Simulation summary

* rhombohedral KAgH2 (space group R3m): PBEsol cell volume per atom 13.7 A^3/atom
* trigonal ZnMg5Se2Te4 (space group P3m1): vdW-DF-C09 cell volume per atom 30.2 A^3/atom
* Ni2SiO4 (space group Pnma): r²SCAN+U+rVV10 cell volume per atom 10.1 A^3/atom [expt.: volume = 10.10 Å³/atom (298 K, diffraction)]
* orthorhombic CuAgBaSe2 (space group Cmme): PBEsol cell volume per atom 23.2 A^3/atom
* CdI2-type hafnium diselenide: rev-vdW-DF2 cell volume per atom 24.8 A^3/atom
* rhombohedral UPm6S12 (space group R-3): r²SCAN+rVV10 cell volume per atom 25.6 A^3/atom
* tetragonal IrLaSiP (space group P4/nmm): HSE06 cell volume per atom 19.8 A^3/atom
* triclinic Mo2MgCaN6 (space group P1), biaxially strained by -1% in the (010) plane: PET-OMAD-S (machine-learned potential) cell volume per atom 13.7 A^3/atom